Task: estimate the HSE06 + SOC result for sylvanite AgAuTe4.
Answer: S (undoped, highest-σ direction, 300 K) -47 μV/K, S (undoped, highest-σ direction, 600 K) -94 μV/K, S (undoped, highest-σ direction, 900 K) -54 μV/K, thermoelectric power of the undoped crystal along its second-best conducting axis at 300 K 24 μV/K, thermoelectric power of the undoped crystal along its second-best conducting axis at 600 K 41 μV/K and thermoelectric power of the undoped crystal along its second-best conducting axis at 900 K -4 μV/K

Task: estimate the r²SCAN+rVV10 result for Fd-3m Ge(100) on I4mm BaSrTi2O6(110) [perovskite (100)].
Answer: work of separation 0.98 J m⁻², shortest distance across the interface 1.99 Å and interface dipole (ID) 0.45 eV

Task: estimate the r²SCAN+rVV10 result for the (001) facet of Ag2CdSiTe4 (No. 121) (remark: may be polar).
Answer: surface energy 0.85 J m⁻²

Experimentally, CaWO4 (I41/a) has an electronic permittivity of 3.4 (in the basal plane).
Task: estimate the r2SCAN result for CaWO4 (I41/a).
Answer: ε_∞ 3.60

Q: What does HISS give for Sc2PBi (No. 194) (at a pressure of 0.5 GPa)?
A: The near-Fermi-level density of states (DOS, window half-width ≈ 0.2 eV) is 0.186 states/eV per atom.

Task: estimate the LAK result for Ga5Al2Sb7 (I-4m2).
Answer: electron effective mass 0.06 m_0

Task: estimate the r2SCAN result for the iridium germanide IrGe2 (No. 58).
Answer: wavelength of the reflectance dip 650 nm and R at the reflectance dip 39 %

Q: What does HSE06, on the structure from r²SCAN+U, of the electrons alone, at long wavelengths give for Na6Cu3Ti2GeO12 (No. 2)?
A: The Δn is 0.378 and the optical index n is 1.936.

Task: estimate the HSE06 result for Cs2MoCl4F2 (No. 12).
Answer: calculated bandgap energy 2.02 eV

Task: estimate the r²SCAN+D3(BJ)-ATM result for Ga3AlP2As2 (No. 160) ((11-20)-plane biaxial strain: +3%).
Answer: calculated bandgap energy 1.14 eV

Q: What does r²SCAN+rVV10 shifted to the HSE06 gap give for C8H16Cl2CuHg2N8 (P-1)?
A: The refractive index extrapolated to infinite wavelength is 1.68, the ε_∞ is 2.83, the n at 589 nm is 1.70, the optical birefringence (λ → ∞) is 0.135, the birefringence Δn at 589 nm is 0.138 and the Abbe coefficient is 41.

Task: estimate the r²SCAN+rVV10 shifted to the HSE06 gap result for Y2BrCl2 (No. 12).
Answer: refractive index extrapolated to infinite wavelength 2.73, ε_∞ 7.47, n at 589 nm 2.37, optical birefringence (λ → ∞) 0.211, birefringence Δn at 589 nm 1.007 and photon energy hν at the 1 per micron onset of direct absorption 1.34 eV

Task: estimate the PBEsol result for the silver scandium sulfide AgScS2 (No. 115).
Answer: ε_s 9.9

Q: What does the study of a molecule's splitting in DFT (r²SCAN, on a path from the gas that only a learned potential relaxed) give for the (102) surface of InAlN2 (I-42d) (remark: on (102))?
A: The E_a(H2(g) dissociative adsorption, r2SCAN) is 0 eV.

Q: What does r²SCAN+rVV10 give for BaSiS3 (No. 15) (evaluated at temperature T = 600 K)?
A: The wavenumber below which modes carry 50% of the heat in a polycrystal with 100 nm grains is 31 cm-1 and the wavenumber below which modes carry 90% of the heat in a polycrystal with 100 nm grains is 68 cm-1.

Task: estimate the r2SCAN result for La2AgAu3In4 (P-4m2).
Answer: number of electrons in occupied 5d states per La atom 2.0, normalized first moment of the occupied La 5d projected density of states about E_F -2.04 eV, number of electrons in occupied 4f states per La atom 0.1, normalized first moment of the occupied La 4f projected density of states about E_F -1.49 eV, number of electrons in occupied 4d states per Ag atom 9.7 and normalized first moment of the occupied Ag 4d projected density of states about E_F -5.00 eV

Task: estimate the r2SCAN result for corundum-type Ir2O3 (spin polarization neglected).
Answer: density ρ 13.06 g/cc and E_coh per atom 5.03 eV per atom

Task: estimate the r2SCAN result for CrFe (Cmme).
Answer: real part of the relative permittivity at 633 nm -0.29 and ε″(633 nm) 33

Q: What does r2SCAN give for intermetallic La2AgIn (No. 25)?
A: The ratio of absorption cross-section to particle volume for a small sphere suspended in water at wavelengths of 400 to 700 nm is 20 μm²/μm³ and the ratio of absorption cross-section to particle volume for a small sphere suspended in water at wavelengths of 700 to 1350 nm is 4.7 μm²/μm³.

Q: What does r2SCAN give for intermetallic Nb5Ir4Au (No. 123)?
A: The real part of the relative permittivity at 633 nm is 9.5 and the ε″(633 nm) is 23.

When La4Ga2O9 (P21/c) is measured, the volume is 16.34 Å³/atom (diffraction).
Task: estimate the PBEsol result for La4Ga2O9 cuspidine.
Answer: cell volume per atom 16.0 Å^3/atom

Q: What does PBEsol+D3(BJ) give for K2CaSnO4 (P2/m)?
A: The calculated minimum direct energy gap is 2.025 eV.

Task: estimate the r2SCAN result for the (20-21) facet of zirconium manganese gallium germanide ZrMn6GaGe5 (No. 187).
Answer: surface energy 1.61 J m⁻²

Q: What does r2SCAN give for the barium tantalum oxide Ba2Ta2O7 (No. 74) (+3.6% shear deformation between [001] and [010])?
A: The mean nearest-neighbor separation is 2.077 Å, the shortest Ta–neighbor distance in the first coordination shell is 1.930 Å and the maximum first-shell bond length around tantalum is 2.051 Å.